Calculated properties

According to DFT (PBEsol), Nb2VCN2 in I4mm has an average volume per atom of 10.1 Å^3/atom. According to r2SCAN+rVV10, Y2CBr2 in P-3m1 has an average volume per atom of 23.7 Å^3/atom. At the r2SCAN meta-GGA level, Li2LaCu4 intermetallic in I4/mmm shows an average volume per atom of 16.0 Å^3/atom. According to DFT (PBE), ZrSiC2 in R3m has an average volume per atom of 13.5 Å^3/atom. At the r2SCAN+rVV10 level, the neodymium lead antimonide NdPb5Sb4 in R-3m shows an average volume per atom of 32.7 Å^3/atom. According to r2SCAN+rVV10, AlO4N in P2_1/m has an average volume per atom of 11.5 Å^3/atom. At the DFT (PBEsol) level, the yttrium nickel silicide YNiSi2 in Cmcm shows an average volume per atom of 15.8 Å^3/atom. At the PET-OMat-S (machine-learned potential) level, rock salt lead monotelluride in Fm-3m shows an average volume per atom of 35.5 Å^3/atom. Measurements on PbTe (Fm-3m) find a volume of 33.61 Å³/atom (298 K, diffraction). At the r2SCAN meta-GGA level, Mg2Cu intermetallic in P6_222 shows an average volume per atom of 17.8 Å^3/atom. When Mg2Cu (Fddd) is measured, the volume is 18.22 Å³/atom (diffraction). At the r2SCAN meta-GGA level, the sodium gallium germanide NaGaGe in P4/nmm (non-spin-polarized) shows an average volume per atom of 21.5 Å^3/atom. At the r2SCAN meta-GGA level, diiron trisulfide in R-3c shows an average volume per atom of 17.0 Å^3/atom. According to DFT (PBE), the strontium gallium tin hydride SrGaSnH in P3m1 has an average volume per atom of 22.5 Å^3/atom. In the lab, it shows a volume of 22.59 Å³/atom (diffraction). At the DFT (PBE) level, Li2PdTl intermetallic in F-43m shows an average volume per atom of 17.1 Å^3/atom. According to DFT (PBEsol), L12 TaCo3 in Pm-3m has an average volume per atom of 11.6 Å^3/atom. Measurements on it find a volume of 12.36 Å³/atom (diffraction). According to r2SCAN+rVV10, LaBiOS2 in P21/m has an average volume per atom of 22.9 Å^3/atom. At the HSE06 hybrid DFT level, MoLiO3F in C2/m shows an average volume per atom of 12.8 Å^3/atom. At the r2SCAN meta-GGA level, the tantalum molybdenum sulfide TaMoS4 in P-6m2 shows an average volume per atom of 19.7 Å^3/atom. At the HSE06+D3 level, the copper scandium telluride CuScTe2 in P3m1 shows an average volume per atom of 24.7 Å^3/atom. At the r2SCAN+rVV10 level, Mn2Zn2As2Te in I-4m2 shows an average volume per atom of 22.1 Å^3/atom. According to vdW-DF2, zinc-blende ZnSe in F-43m has an average volume per atom of 25.9 Å^3/atom. Experimentally, it has a volume of 22.76 Å³/atom (diffraction). At the r2SCAN meta-GGA level, the cerium platinum silicide CePtSi in P6_3/mmc shows an average volume per atom of 21.2 Å^3/atom. According to r2SCAN meta-GGA, VNbC2 in P-6m2 has an average volume per atom of 11.9 Å^3/atom. According to HSE06 hybrid DFT, Ra2TiO4 in I4/mmm has an average volume per atom of 16.2 Å^3/atom. According to DFT (PBE), diamond cubic Si in Fd-3m has an average volume per atom of 20.4 Å^3/atom. Experimentally, it has a volume of 20.02 Å³/atom (298 K, diffraction). At the r2SCAN+rVV10 level, the tantalum antimonide TaSb in P6_3/mmc shows an average volume per atom of 20.7 Å^3/atom. According to DFT (PBEsol), PdAuSn intermetallic in I4/mmm has an average volume per atom of 18.5 Å^3/atom. According to r2SCAN+rVV10, In2HfBr6 in P-3 has an average volume per atom of 31.7 Å^3/atom. At the GFN1-xTB (tight binding) level, In6P4SbAs in Pm shows an average volume per atom of 27.9 Å^3/atom. According to EAM (force field), B11 CuTi (at a pressure of 1.5 GPa) has an average volume per atom of 14.6 Å^3/atom. Measurements on CuTi (P4/nmm) at ambient pressure find a volume of 14.22 Å³/atom (diffraction). At the DFT (PBE) level, HfLa2O4Te in P4/mmm shows an average volume per atom of 17.7 Å^3/atom. At the DFT (PBEsol) level, half-Heusler SnInLi shows an average volume per atom of 24.8 Å^3/atom. In experiments on it, the volume is 24.80 Å³/atom (diffraction). At the DFT (PBEsol) level, CaMgCd4 intermetallic in F-43m shows an average volume per atom of 22.9 Å^3/atom.